First-principles data

Calculations on PuBiCl6 (space group No. 148) with HSE yield a theoretical VBM–CBM gap of 3.28 eV.
Calculations on UCoGa (space group P-62m) with r²SCAN yield a magnetic polarization J of 0.37 T and a DOS spin polarization at EF of -6 %. When it is measured, the saturation moment per atom is 0.2167 μB (spontaneous magnetization).
Calculations on AgPdSrSb2 (space group No. 129) with r²SCAN yield a Fermi-level density of states g(EF) in the presence of SOC of 0.32 per eV per atom.
Calculations on ZnGa2SiAs4 (space group I-42m) with HSE06+SOC yield a Sa (undoped, 900 K) of -441 μV K⁻¹ and an intrinsic Seebeck coefficient along the c axis at 900 K of -291 μV K⁻¹.
With HSE, we obtain for C14H13Cl2NO2S (space group No. 2) a theoretical VBM–CBM gap of 4.48 eV.
With r²SCAN, we obtain for Cr9S14 (space group No. 175) (remark: the magnetic order is undecided) a maximum local moment m_max of 2.58 Bohr magnetons, a magnetic polarization J of 0.17 T, a magnitude of the spin polarisation of the Fermi-level density of states of 100 % and an energy of the lowest non-ferromagnetic order relative to the ferromagnetic state of -7 meV per magnetic atom.
Calculations on electrons in BaGa2O4 (space group Cmc21) with r2SCAN+SOC yield a thermoelectric power at 600 K and a carrier density of 1e+18 cm⁻³ of -458 μV K⁻¹, a thermoelectric power at 600 K and a carrier density of 1e+19 cm⁻³ of -264 μV K⁻¹ and a thermoelectric power at 600 K and a carrier density of 1e+20 cm⁻³ of -100 μV K⁻¹.
With r2SCAN+U, we obtain for Ca2MnVO6 (space group P21/m) a C44 of 110 GPa, a C55 of 67.5 GPa, a C66 of 105 GPa, a C15 of 26.8 GPa, a C25 of 7.7 GPa and a C35 of 20.5 GPa.
With LDA, we obtain for ordered ZnSe0.5S0.5 (space group No. 129) (2/2 SL) a density of states within about 0.4 eV of the Fermi energy of 0.265 states/eV per atom.
With a dielectric-dependent hybrid+SOC, we obtain for the PbTiO3/KNbO3 heterojunction on a (001) KNbO3 substrate a valence band offset (first layer relative to the second layer) of 1.000 eV, a theoretical bandgap of the first layer of 2.359 eV and a theoretical bandgap of the second layer of 2.889 eV.
Calculations on IrY8Ge3Te4 (space group No. 166) with r2SCAN+rVV10 yield a mean Bader atomic volume of yttrium of 16.4 Å3, a mean Bader atomic volume of iridium of 35.5 Å3, a mean Bader atomic volume of germanium of 35.2 Å3 and a mean Bader atomic volume of tellurium of 40.5 Å3.
Calculations on wurtzite HgTe (space group P63mc) with r2SCAN+rVV10 yield a volume per atom of 34.8 Å3/atom. When HgTe (F-43m) is measured, the volume is 33.70 Å³/atom (diffraction).